Computed values

Compound; Symmetry; Case; Method; Remark; Result; lab value
Ba2Zn3In4Ge; P-4m2; -; DFT (r2SCAN); -; "permittivity at 633 nm (ε1) -4.1; permittivity at 633 nm (ε2) 19"; -
alpha-boron oxide; P3121; electron transport; HSE06+SOC; -; "highest power factor over relaxation time (300 K) 10 ×10¹⁰ W/(m K² s); highest power factor over relaxation time (600 K) 25 ×10¹⁰ W/(m K² s); highest power factor over relaxation time (900 K) 38 ×10¹⁰ W/(m K² s)"; -
MnP-type platinum monogermanide; Pnma; -; DFT (r2SCAN); -; mean linear thermal expansion (1000 K) 12.4 ppm/K; -
tetragonal SrTiO3; I4/mcm; -; GW (G0W0 from r2SCAN); -; "calculated least direct gap 3.63 eV; quasiparticle weight at valence top 0.74; quasiparticle weight at conduction bottom 0.75; calculated band gap with spin-orbit coupling 3.61 eV; calculated least direct gap with spin-orbit coupling 3.61 eV"; band gap 3.26 eV (perovskite, single crystal, 3 K, optical absorption), band gap 3.2 eV (single crystal, 4.2 K, spectroscopic ellipsometry)
PdAu5Zn6; Cmmm; -; DFT (r2SCAN); -; "plasma frequency 8.49 eV; rms Fermi velocity 12.9 ×10⁵ m/s; resistivity times mean free path 9.10 ×10⁻¹⁶ Ω m²; lowest plasma frequency 8.23 eV; highest plasma frequency 8.69 eV; resistivity times mean free path along best axis 8.68 ×10⁻¹⁶ Ω m²"; -
η-carbide-type Ti3Cu3O; -; Cu vacancy migration, path: the easiest; r2SCAN on a learned potential's paths; -; migration barrier 0.56 eV; -
zinc-blende ZnTe; -; Br hopping between interstitial positions, q=-1; CCSD(T) embedded in RPA+; this method missed its lab check; migration barrier (in all three dimensions) 0.85 eV; -
BaGeAs; P-6m2; -; r2SCAN+rVV10; -; "elastic constant (C11) 66.8 GPa; elastic constant (C12) 55.4 GPa; elastic constant (C13) 25.0 GPa; elastic constant (C33) 74.8 GPa; elastic constant (C44) 27.9 GPa"; -
C2H2BrN3Zn; P21/c; -; r2SCAN+rVV10; -; "field gradient Vzz (Zn) -1.45 ×10²¹ V/m²; field gradient's asymmetry (Zn) 0.07; quadrupole coupling size (Zn) 4.28 MHz; highest NQR line (Zn) 1.28 MHz; field gradient Vzz (Br) 23.9 ×10²¹ V/m²; field gradient's asymmetry (Br) 0.07"; -
RbK2BiSe3; P213; -; r2SCAN+rVV10; -; net moment 0.00 μB per atom; -
K2Ag4S3; C2/m; interstitial H, in the growth that favours it most; r2SCAN with HSE06 band edges; further charges may be stable; "formation energy with Fermi level at valence band top (charge +1) 0.66 eV; formation energy with Fermi level at valence band top (charge -1) 2.21 eV"; -
YIrO5; C2/c; (100) surface; DFT (r2SCAN); -; surface energy 0.48 J/m²; -
calcium telluride; P63/mmc; at 1.5 GPa, starting from the wurtzite structure; DFT (LDA); doubtful: it includes the strain energy of another functional's geometry; enthalpy relative to the NiAs type structure 193.0 meV/atom; -
ordered TiMnRhGa0.5Al0.5; P-4m2; -; DFT (r2SCAN); -; "energy above hull 54 meV/atom; cohesive energy 4.77 eV/atom; density 7.37 g/cm³"; -
monoclinic bismuth oxide; -; electron transport; HSE06+SOC; -; "Seebeck coefficient at 600 K (doping 1e+18 per cm³) -647 μV/K; Seebeck coefficient at 600 K (doping 1e+19 per cm³) -449 μV/K; Seebeck coefficient at 600 K (doping 1e+20 per cm³) -260 μV/K; Seebeck coefficient at 600 K (doping 1e+21 per cm³) -100 μV/K"; -
Eu5Cd2Sb5F; Cmcm; -; r2SCAN+rVV10; -; "states at the Fermi level per eV per atom of its element (Eu 5d) 0.089; states at the Fermi level per eV per atom of its element (Eu 4f) 0.62; states at the Fermi level per eV per atom of its element (Cd 4d) 0.004; states at the Fermi level per eV per atom of its element (Sb 5s) 0.009; states at the Fermi level per eV per atom of its element (Sb 5p) 0.13; states at the Fermi level per eV per atom of its element (F 2p) 0.014"; -
Cm2Cl5; C2/c; -; DFT (r2SCAN); -; "effective density of valence states at 300 K 1.2e+21 per cm³; distance to the next valence band of its spin 0.00 eV"; -
cubic boron arsenide; F-43m; -; r2SCAN shifted to the HSE06 gap; -; "direct absorption at 589 nm 0.00 per μm; efficiency of an ideal solar cell 0.5 μm thick by direct absorption 0.0 %"; -
MgAl(HPO4)(PO4)·2H2O; P21; -; r2SCAN+SOC; -; "valence spin splitting 0.00 meV; conduction spin splitting 0.00 meV"; -
NbN; Fm-3m; -; DFT (r2SCAN); -; "elastic constant (C11) 703 GPa; elastic constant (C12) 137 GPa; elastic constant (C44) 73.7 GPa"; C11 608 GPa (295 K, neutron scattering), C12 134 GPa (295 K, neutron scattering), C44 117 GPa (295 K, neutron scattering)
RbNbAsO5Cl; P4/nmm; -; HSE03; -; calculated smallest direct gap 4.711 eV; -
AgScInAl; Pmmm; -0.75% strain applied along the [010] axis; DFT (r2SCAN); -; volume 19.3 Å³ per atom; -
Y3Fe4Si4; I-43m; -; DFT (r2SCAN); -; "nearest neighbours (Fe–Si) 2.25 Å; nearest neighbours (Y–Si) 2.96 Å"; -
K2CrI4; I4/mmm; -; r2SCAN+U+rVV10; -; "reflectance (450 nm) 10 %; reflectance (550 nm) 9 %; reflectance (633 nm) 8 %; reflectance (650 nm) 8 %"; -
Sc3Zr2TaN6; C2/m; -; DFT (r2SCAN); -; "field gradient Vzz (Zr) -0.66 ×10²¹ V/m²; field gradient's asymmetry (Zr) 0.08; quadrupole coupling size (Zr) 2.81 MHz; highest NQR line (Zr) 0.841 MHz; field gradient Vzz (Ta) -3.10 ×10²¹ V/m²; field gradient's asymmetry (Ta) 0.36"; -
ZnScBi; P4/nmm; -; hybrid DFT (HSE06); doubtful: it includes the strain energy of another functional's geometry; energy of formation -0.41 eV per atom; -
P2SSe2; C2/m; -; DFT (LDA); -; calculated band gap 0.15 eV; -
Ag3CuTeS; I213; -; HSE06+D3; -; "calculated least direct gap 1.18 eV; calculated band gap with spin-orbit coupling 0.99 eV; density 7.76 g/cm³; energy above competing phases 55 meV/atom"; -
bismuth oxyselenide; I4/mmm; (110) biaxial strain, ε = -3%; DFT-PBEsol; -; volume 17.5 Å³ per atom; unstrained Bi2O2Se (I4/mmm): volume 18.49 Å³/atom (diffraction)
Co5Ga; C2/m; -; DFT (r2SCAN); -; elastic constant (C46) -50.6 GPa; -
Ni9ZnSn2; P4/mmm; -; DFT (r2SCAN); -; bulk modulus 187 GPa; -
Mg3Au4Ga2; C2/m; -; DFT (r2SCAN); -; volume 18.1 Å³ per atom; -